DFT results

alpha-zirconium oxyphosphate (calculated at 300 K) was studied in r²SCAN, where its median group speed of heat-carrying modes in the direction of poorest heat conduction equals 2.0 km s⁻¹ and its median relaxation time τ of the heat carriers in the most thermally resistive direction equals 12 ps.
Within r2SCAN+U, CrMnCa₂O₆ [P-1] is found to have an elastic modulus c24 of 0.8 GPa, an elastic modulus c25 of 1.6 GPa, an elastic modulus c26 of 0.7 GPa, an elastic modulus c34 of 4.4 GPa, an elastic modulus c35 of -5.7 GPa and an elastic modulus c36 of 10.2 GPa.
Within r²SCAN, Cd₄Pt₂Sr [P4₂/mnm] is found to have an interband part of Im ε(ω) at a photon energy of 0.5 eV of 35, an interband part of Im ε(ω) at a photon energy of 0.75 eV of 34, an interband part of Im ε(ω) at a photon energy of 1 eV of 30, an interband part of Im ε(ω) at a photon energy of 1.25 eV of 19, an interband part of Im ε(ω) at a photon energy of 1.5 eV of 21 and an interband part of Im ε(ω) at a photon energy of 2 eV of 14.
Within PET-OMat-S (machine-learned potential), CaAsPN₄ [Cc] is found to have a modulus of rigidity (Hill average) of 43.37 GPa, a VRH Young's modulus of 108.4 GPa, a highest Γ-point phonon frequency of the simulation cell of 1008 cm⁻¹, an energy relative to the composition-weighted average of CaP₂N₄ and CaAs₂N₄ in their Cc forms of 17.78 meV atom⁻¹, a VRH Poisson's ratio of 0.250 and a longitudinal sound velocity vl (polycrystalline) of 5.963 km s⁻¹.
The (110) surface of Be₄TeO₇ [F-43m] (top layer a half-occupied layer of Be₂O₄, then Be₂TeO₃, from the bulk band edges) was studied in HSE06, where its surface electron affinity χ equals 5.95 eV.
As measured, BAs (F-43m) at ambient pressure has a volume of 13.63 Å³/atom (diffraction). Within r2SCAN+D4, zinc-blende boron monoarsenide (pressurized to 6 GPa) is found to have a V/N of 13.0 A^3/atom.
Within r2SCAN+U shifted to the HSE06 gap, vanadium(III) oxyfluoride [P2/m] is found to have a computed onset energy in excess of the band gap Eg of 0.54 eV, a photon energy at which the direct absorption coefficient reaches 10 μm⁻¹ of 2.31 eV, a 589 nm absorption coefficient due to k-conserving transitions of 0.00 per μm and an ideal PCE at 0.5 μm absorber thickness (direct transitions only) of 12.8 %.
Within r²SCAN, MgBa [Imma] is found to have a R at λ = 450 nm of 56 %, a R at λ = 550 nm of 51 %, a R at λ = 633 nm of 52 % and a R at λ = 650 nm of 53 %.
Sr2Ca2SiGe [Imma] (-3% biaxial strain in the (001) plane) was studied in HSE06, where its a equals 6.788 Å, its length of lattice vector b equals 6.787 Å, its lattice parameter c equals 15.92 Å, its mass per unit volume equals 3.225 g/cm3, its ⟨dNN⟩ equals 3.086 Å and its shortest Ge–X distance (X in the first shell) equals 3.046 Å.
Ba₂BO₃Br [P-3m1] was studied in TM, where its hole effective mass (harmonic mean over directions) equals 1.672 m_0.
Within HSE06 + spin-orbit coupling, RhBi₂AgO₆ [R3] is found to have a S_undoped(600 K) with DOS scattering of -637 μV K⁻¹ and a S_undoped(900 K) with DOS scattering of -426 μV K⁻¹.
AlB₂P₃ [P3m1] was studied in GGA-PBEsol, where its wavenumber of the lowest-lying optical phonon at the Brillouin zone centre (negative if imaginary) equals 109.0 cm⁻¹.